Computed values

YB2C2 (space group P4/mbm) | r2SCAN+rVV10, from the Fermi surface | directionally averaged Drude plasma energy: 5.25 eV
TlTaSI4 (space group C2) | r2SCAN+rVV10 | ρ: 6.17 g/cm^3 | ΔE vs. competing phases: 17 meV per atom | atomization energy per atom: 3.48 eV atom⁻¹
indium molybdate (space group C2) | DFT-PBE | ρ: 3.11 g/cm^3 | ΔE vs. competing phases: 59 meV per atom | atomization energy per atom: 5.40 eV atom⁻¹
tin platinum sulfide (SnPtS4) (space group P2/m), ultrathin sheet, 1-layer | PBE+D3(BJ) | cleaving energy: 0.42 J/m^2
CuSiS (space group P-3m1) | DFT-r2SCAN | net magnetic moment μ: 0.00 μ_B/atom
B1 calcium telluride | PW91 | calculated band gap: 1.51 eV; vs experiment: optical gap 4.1 eV
rhombohedral Al4C3 (space group R-3m), at 15 GPa | PET-OMAD-S (machine-learned potential) | polycrystalline shear modulus in the Voigt-Reuss-Hill approximation: 115.3 GPa | aggregate Young's modulus Y (VRH): 294.2 GPa | second-order elastic constant C11: 384.0 GPa | second-order elastic constant C12: 194.9 GPa | second-order elastic constant C13: 91.74 GPa | second-order elastic constant C33: 448.6 GPa
Hf2AsTe2 (space group R3m) | r2SCAN+rVV10 | ρ: 8.65 g/cm^3 | ΔE vs. competing phases: 34 meV per atom | atomization energy per atom: 5.32 eV atom⁻¹ | density of states at the Fermi level: 0.37 per eV per atom
ScZrTe4Br (space group Pmm2) | r2SCAN+rVV10 | formation enthalpy: -1.12 eV atom⁻¹
Pd2HgSb2 (space group P3m1), no spin | r2SCAN+rVV10 | calculated band gap: 0.00 eV
zinc-blende GaAs (space group F-43m), -3% biaxial strain in the (001) plane | GW (G₀W₀@PBE) | calculated band gap: 1.47 eV; vs experiment: unstrained GaAs (F-43m): band gap 1.42 eV (298 K, direct)
cubic lithium sulphide, (110) plane strained biaxially by +3% | DFT-PBEsol | longitudinal sound speed in the polycrystalline material: 6.879 km/s | transverse wave speed c_T in a polycrystalline solid: 4.382 km/s | Debye characteristic temperature from elastic data: 572.2 K
ScAg2Mg (space group Fm-3m) | DFT (LDA) | N(E) within ~0.2 eV of E_F: 0.648 states/eV per atom | avg. Fermi velocity v_F: 5.298 10⁵ m/s
Tl5Te2Cl (space group I4/mcm) | DFT-r2SCAN | net magnetic moment μ: 0.00 μ_B/atom
cadmium(II) oxide (space group Fm-3m), under biaxial strain of +1.5% in the (111) plane, other dimensions fixed | DFT-PBEsol | frequency of the lowest Γ-point optical mode (negative values denote imaginary frequencies): 224.9 cm-1
Y3Sb5O12 (space group I-43m) | r2SCAN+rVV10 | ρ: 5.74 g/cm^3 | ΔE vs. competing phases: -37 meV per atom | atomization energy per atom: 5.53 eV atom⁻¹
ScRhCu3Zn intermetallic (space group R3m) | isotropic Eliashberg theory in PBEsol | superconducting transition temperature from isotropic Eliashberg theory: 0.4 K
lithium orthoniobate (space group I-42m) | DFT-HSE06 | net magnetic moment μ: 0.00 μ_B/atom
potassium magnesium zinc oxide (K4MgZnO4) (space group I222) | DFT-r2SCAN | ρ: 3.08 g/cm^3 | ΔE vs. competing phases: 16 meV per atom | atomization energy per atom: 3.48 eV atom⁻¹
TaNbB2O8 (space group I-4m2) | DFT-r2SCAN | average volume per atom: 8.9 Å3/atom
scandium molybdenum aluminum carbide (Sc2Mo2AlC3) (space group P6_3/mmc) | DFT-r2SCAN | ρ: 5.59 g/cm^3 | atomization energy per atom: 6.10 eV atom⁻¹ | density of states at the Fermi level: 0.52 per eV per atom
Mg2Ga2Se4S (space group P-3m1) | rev-vdW-DF2 | average volume per atom: 22.9 Å3/atom
Cs2O (space group Fd-3m) | DFT-HSE06 | calculated band gap: 2.19 eV; vs experiment: Cs2O (R-3m): band gap 2.0 eV
magnesium zirconium nitride (MgZrN2) (space group I4_1/amd) | DFT-r2SCAN | ρ: 5.21 g/cm^3 | ΔE vs. competing phases: -112 meV per atom | atomization energy per atom: 5.85 eV atom⁻¹
CsCl-type IrAl, at p = 6 GPa | DFT-r2SCAN | average volume per atom: 13.1 Å3/atom
ruthenium niobium nitride (RuNbN2) (space group P-3m1) | DFT-r2SCAN (remark: without LO-TO splitting) | maximum zone-center phonon frequency (no LO-TO splitting): 654 cm-1
sodium tetrachloroberyllate (space group Pc) | DFT-r2SCAN | formation enthalpy: -1.87 eV atom⁻¹; vs experiment: Na2BeCl4 (phase not stated): formation enthalpy -1324.2 kJ/mol (298 K)
Zr2Ni9Pt intermetallic (space group P-4m2) | DFT-r2SCAN | ρ: 10.03 g/cm^3 | atomization energy per atom: 5.32 eV atom⁻¹ | density of states at the Fermi level: 0.65 per eV per atom
TmTiSbO6 (space group P312) | DFT-r2SCAN | ρ: 6.58 g/cm^3 | ΔE vs. competing phases: 30 meV per atom
titanium(III) oxyfluoride (space group P4/mmm), double counting: following, kelvin: 600 | PBEsol+DMFT at 600 K | proportion of states on the magnetic ions at the poorer edge of the DMFT band gap, defined as 0 if the gap is absent or set by a broad band: 0.0 %
zinc-blende silicon carbide | DFT-PBE | effective mass of electrons: 0.29 m_e; vs experiment: electron mass 0.32 m_e (3C, conductivity)
(NH4)2RuCl6 (space group I4/mmm) | r2SCAN+rVV10 | ρ: 2.54 g/cm^3 | ΔE vs. competing phases: -32 meV per atom | atomization energy per atom: 3.28 eV atom⁻¹